Simulation summary

Na2Te4O9 (P-1, no. 2)
functional: r²SCAN shifted to the HSE06 gap
direct-transition absorption onset at α = 1 × 10⁴ cm⁻¹: 4.38 eV
calculated absorption onset energy minus bandgap: 0.13 eV
direct-transition absorption onset at α = 10 × 10⁴ cm⁻¹: 4.53 eV
α at 589 nm (direct transitions only): 0.00 per μm
ideal solar conversion efficiency of a 0.5 micron thick PV cell without phonon-assisted absorption: 0.0 %

Na2Tl3AgBr6 (C2/m, no. 12)
functional: r²SCAN+rVV10
calculated min. direct gap: 2.68 eV
calculated band gap with SOC: 2.46 eV

CdSO4 (Cmcm)
functional: r2SCAN
Frohlich parameter (hole): 6.2
Fröhlich coupling constant αe: 3.2

NaNCO (R-3, no. 148)
functional: vdW-DF3-opt1
calculated minimum direct band gap: 4.880 eV

Rb2Na4Co2O5 (P4_2/mnm, no. 136)
functional: r²SCAN+U
E_above_hull: 0.0 meV per atom
mass per unit volume: 3.64 g/cc

K4BeAs2 (R-3m, no. 166)
functional: r2SCAN
magnetic moment: 0.00 μ_B/atom

Nb5GaP2 (I4/mcm, no. 140)
functional: r2SCAN
spectral reflectance R(λ) at 450 nm: 49 %
spectral reflectance R(λ) at 550 nm: 54 %
spectral reflectance R(λ) at 633 nm: 56 %
spectral reflectance R(λ) at 650 nm: 57 %

La2Ag2O2TeSe (P4mm, no. 99), N_Se center
functional: r²SCAN with HSE06 band edges
remark: further charges may be stable
(-1/0) defect level above the top of the valence band: 0.35 eV
(-1/0) defect level below the bottom of the conduction band: 1.70 eV

Sr6CaMg5 (Cmmm, no. 65), Mg 2p, reference: magnesium, in space group 194
functional: r2SCAN
binding energy with respect to EF: 49.24 eV
core-level binding energy shift: -0.26 eV
core-level shift excluding final-state screening: -0.05 eV
core-hole screening contribution to the binding energy shift: -0.21 eV

YCuF5 (C2/c, no. 15), at T = 300 K
functional: r2SCAN
wavenumber below which vibrational modes carry 50% of the heat current: 67 cm-1
wavenumber below which vibrational modes carry 90% of the heat current: 291 cm-1

rhombohedral Sb2Te3, Hg_Sb center, site fraction 1/14
functional: HSE06
remark: doubtful: the k-mesh, or the interpolation on it, may be too coarse
calculated widest band gap in the vicinity of the Fermi level: 0.672 eV
measured: undoped Sb2Te3 (rhombohedral, R-3m): band gap = 0.3 eV

AgZn2GaO4 (Aem2, no. 39)
functional: PBEsol
remark: doubtful: it relaxed to a cell whose proportions differ from the given one's by over 8%
E_form: -1.29 eV atom⁻¹

Ti4CN3 (R-3m, no. 166)
functional: r²SCAN with the coupling to phonons
Sommerfeld constant from r2SCAN with any spin-orbit coupling correction included: 10.51 mJ/(mol K²)

Cs2CePd3S6 (Fmmm, no. 69)
functional: r²SCAN+rVV10
nearest-neighbour Pd–S distance: 2.34 angstrom
nearest-neighbour Ce–S distance: 2.75 angstrom
nearest-neighbour Cs–S distance: 3.39 angstrom

Ac2(CN2)NI (Cmmm, no. 65)
functional: r2SCAN
E_above_hull: 0.0 meV per atom
E_coh: 5.67 eV atom⁻¹
mass per unit volume: 6.94 g/cc
formation energy with SOC: -1.333 eV atom⁻¹

MgAg7Al4 (P-3m1)
functional: r2SCAN
imaginary part of the dielectric constant due to interband transitions at 0.5 eV: 19
imaginary part of the dielectric constant due to interband transitions at 0.75 eV: 8.5
imaginary part of the dielectric constant due to interband transitions at 1 eV: 8.2
imaginary part of the dielectric constant due to interband transitions at 1.25 eV: 10
imaginary part of the dielectric constant due to interband transitions at 1.5 eV: 17
imaginary part of the dielectric constant due to interband transitions at 2 eV: 24

Na2HgPdF6 (P1, no. 1)
functional: r2SCAN
E_form: -2.07 eV atom⁻¹

MgTa2Ir3Sb3 (Cc, no. 9), V_Ta center, on the 4a site, fractional coordinates 0.0, 0.42, 0.01
functional: HSE06
remark: further charges may be stable
(-2/-1) defect level above the top of the valence band: 0.67 eV
(-2/-1) defect level below the bottom of the conduction band: 0.85 eV
(-3/-2) defect level above the top of the valence band: 0.76 eV
(-3/-2) defect level below the bottom of the conduction band: 0.76 eV

Si7C5Ge2 (I-4m2, no. 119)
functional: LDA
E_form: 0.10 eV atom⁻¹

Y9In3N2 (P-3m1, no. 164)
functional: r2SCAN
ρλ product along the least favorable axis: 40.3 ×10⁻¹⁶ Ω m²
spin polarisation of the current: 6 %

X1-Nd2SiO5, at T = 300 K
functional: r2SCAN
lattice thermal conductivity κL in the a direction: 3.3 W/(m K)
κL,b: 2.8 W/(m K)
lattice part of the thermal conductivity along c: 3.8 W/(m K)
measured: thermal conductivity = 2.26 W/(m K) (polycrystal, 295 K, hot disk)

pyrophanite (MnTiO3) (R-3, no. 148)
functional: r²SCAN+U
mass per unit volume: 4.59 g/cc
energy relative to competing phases: -32 meV per atom
measured: density = 4.54 g/cm³ (pyrophanite)

Cu2SnS3 (Cmc2_1, no. 36), conduction-band electrons
functional: r²SCAN + SOC
remark: The undoped crystal's own electrons and holes change the coefficient by 10 μV/K or more up to 10¹⁸ per cm³ at 300 K, up to 10¹⁹ at 600 K and up to 10²⁰ at 900 K, and the second set's often at heavier doping and lower temperature too. Those values hang on the gap, and on giving electrons and holes the same relaxation time. r2SCAN usually makes a gap too narrow. HSE06 gives these bands a gap of 0.70 eV
peak relaxation-time-normalized power factor at 300 K: 4.0 ×10¹⁰ W/(m K² s)
peak relaxation-time-normalized power factor at 600 K: 14 ×10¹⁰ W/(m K² s)
peak relaxation-time-normalized power factor at 900 K: 22 ×10¹⁰ W/(m K² s)

Li2PuF6 (P-31m)
functional: r2SCAN
E_above_hull: 0.0 meV per atom
E_coh: 4.87 eV atom⁻¹
mass per unit volume: 5.78 g/cc
formation energy with SOC: -3.597 eV atom⁻¹